DFT results

a film of c-BN(100) on cubic Ba<sub>2</sub>MgWO<sub>6</sub>(100) was studied in r2SCAN+rVV10, where its W<sub>sep</sub> equals 2.38 J m-2, its closest atomic contact across the interface equals 1.36 angstrom and its interface dipole potential equals 1.00 eV.

Within r²SCAN, trigonal EuCd<sub>2</sub>Sb<sub>2</sub> [P-3m1] is found to have a density of electronic states g(E) within roughly 0.2 eV on either side of the Fermi level of 0.353 states/eV per atom, a spin polarisation in the vicinity of the Fermi level of 93.43 % and a max. atomic spin moment m<sub>s</sub> of 6.570 μB.

TlBaAsS4 [P21/m] was studied in r2SCAN+rVV10, where its Tl-projected mean phonon frequency equals 40 1/cm, its Ba-projected mean phonon frequency equals 83 1/cm, its As-projected mean phonon frequency equals 226 1/cm and its S-projected mean phonon frequency equals 213 1/cm.

Experimentally, TiTe2 (P-3m1) has a formation enthalpy of -50.9 kcal/mol, or -0.736 eV/atom. Within r2SCAN+rVV10, rhombohedral titanium ditelluride (TiTe<sub>2</sub>) [R-3m] is found to have a formation energy of -0.82 eV atom⁻¹.

rhombohedral In<sub>4</sub>IrRh<sub>2</sub> [R-3m] was studied in r²SCAN, where its real permittivity ε′ at 633 nm equals -5.0 and its ε<sub>2</sub> at 633 nm equals 18.

rhombohedral AlMgLa<sub>2</sub>O<sub>6</sub> [R-3] was studied in r²SCAN, where its volume equals 11.6 Å^3/atom.

HgFe2Br6Cl2 [P-3] was studied in r2SCAN+U+rVV10, where its electron DOS effective mass equals 5.0 m₀, its effective density of states in the conduction band at room temperature equals 2.8e+20 per cm³, its energy separation to the next conduction band of the same spin equals 0.12 eV, its hole effective mass m<sub>p</sub>* equals 3.5 m₀, its m<sub>h</sub>* (DOS) equals 4.2 m₀ and its effective density of states in the valence band at room temperature equals 2.1e+20 per cm³.

monoclinic InAg<sub>2</sub>Sr<sub>2</sub> [C2/c] was studied in r²SCAN, where its formation energy equals -0.40 eV atom⁻¹.

Within r2SCAN with spin–orbit coupling, Pr2BiN [P4/nmm] (remark: The undoped crystal's own electrons and holes change the coefficient by 10 μV/K or more up to 10²⁰ per cm³ at 300 K, up to 10²¹ at 600 K and up to 10²¹ at 900 K, and the second set's often at heavier doping and lower temperature too. Those values, of which some even have their sign reversed, hang on the overlap, and on giving electrons and holes the same relaxation time. r2SCAN can close a real gap. In the DFT code and without spin-orbit coupling, HSE06 gives these bands no gap) is found to have an intrinsic conductivity per unit relaxation time (σ/τ) at room temperature of 26 ×10¹⁸ per Ω m s, an intrinsic conductivity per unit relaxation time (σ/τ) at T = 600 K of 29 ×10¹⁸ per Ω m s and an intrinsic conductivity per unit relaxation time (σ/τ) at T = 900 K of 34 ×10¹⁸ per Ω m s.

Within r²SCAN, orthorhombic MnCrSc [I2<sub>1</sub>2<sub>1</sub>2<sub>1</sub>] is found to have a C44 of 64.8 GPa, a C55 of 54.5 GPa and a C66 of 24.4 GPa.

Within PET-OMat-S (machine-learned potential), BaLaTi2N5 [P4/mmm] (+0.5% uniaxial strain along [001]) is found to have a volume of 14.5 Å^3/atom.

Within r²SCAN, PdAgAu [C2] is found to have a Fermi-level DOS projected onto Pd 4d orbitals (per eV per Pd atom) of 0.37, a Fermi-level DOS projected onto Ag 4d orbitals (per eV per Ag atom) of 0.038 and a Fermi-level DOS projected onto Au 5d orbitals (per eV per Au atom) of 0.083.

MoWSi2C4 [P3m1] was studied in PET-OMAD-S (machine-learned potential), where its volume equals 11.5 Å^3/atom.

orthorhombic TaBa<sub>5</sub>N<sub>4</sub>F<sub>2</sub> [Amm2] was studied in r²SCAN, where its C44 equals 15.3 GPa, its C55 equals 21.7 GPa and its C66 equals 23.7 GPa.

C16H16CaO5S [Cmc21] was studied in r2SCAN+rVV10, where its electron DOS effective mass equals 11 m₀, its effective density of states in the conduction band at room temperature equals 8.9e+20 per cm³, its gap to the next-higher conduction band equals 0.00 eV, its hole effective mass m<sub>p</sub>* equals 6.3 m₀, its m<sub>h</sub>* (DOS) equals 5.4 m₀ and its effective density of states in the valence band at room temperature equals 3.1e+20 per cm³.

Within r2SCAN+rVV10, monoclinic Ti<sub>3</sub>Pb<sub>2</sub>O<sub>8</sub> [C2/m] is found to have an average self-force constant of Pb of 120 N/m, an average self-force constant of Ti of 305 N/m and an average self-force constant of O of 185 N/m.

Within HSE06, NaRhF5 [C2/c] is found to have a calculated E<sub>g</sub> (direct) of 2.53 eV.

Within r2SCAN+rVV10, monoclinic SnRhS<sub>3</sub> [P2<sub>1</sub>/m] is found to have a Fermi-level DOS projected onto Rh 4d orbitals (per eV per Rh atom) of 0.36, a Fermi-level DOS projected onto Sn 5s orbitals (per eV per Sn atom) of 0.31, a Fermi-level DOS projected onto Sn 5p orbitals (per eV per Sn atom) of 0.19 and a Fermi-level DOS projected onto S 3p orbitals (per eV per S atom) of 0.28.

C6H8N4O2 [P21/c] was studied in HSE06, where its calculated energy gap equals 1.20 eV.

Within r2SCAN+U+rVV10, orthorhombic MoCr<sub>2</sub>O<sub>8</sub> [Cmm2] is found to have a bulk modulus B of 73 GPa.

Ta2Ni3Ru3 [Pmmm] was studied in r²SCAN, where its NN Ni–Ni separation equals 2.61 angstrom, its distance between the nearest tantalum and ruthenium atoms equals 2.62 angstrom and its distance between the nearest nickel and ruthenium atoms equals 2.63 angstrom.

In experiments on VAgOF4 (P21/c), the highest zone-centre phonon is 1008 cm⁻¹ (powder, 295 K, Raman). Within r²SCAN, monoclinic VAgOF<sub>4</sub> [P2<sub>1</sub>/c] (remark: without LO-TO splitting) is found to have a highest-frequency Γ mode without LO–TO splitting of 997 1/cm.

hexagonal NiCo<sub>3</sub> [P-6m2] (P = 4 GPa) was studied in mTASK, where its density of electronic states g(E) within roughly 0.2 eV on either side of the Fermi level equals 0.653 states/eV per atom, its average band velocity magnitude at E<sub>F</sub> equals 4.346 10⁵ m/s, its spin polarisation in the vicinity of the Fermi level equals -66.44 % and its max. atomic spin moment m<sub>s</sub> equals 1.905 μB.

N in place of As at the interface of AlAs on GaAs(001) (1.56×10¹⁴ per cm²) was studied in HSE06, where its segregation energy E<sub>seg</sub> from the GaAs interior equals -1.21 eV, its segregation energy E<sub>seg</sub> from the AlAs interior equals -0.02 eV, its energy of partitioning from GaAs into AlAs equals -1.19 eV and its band offset shift (AlAs − GaAs) equals 0.01 eV.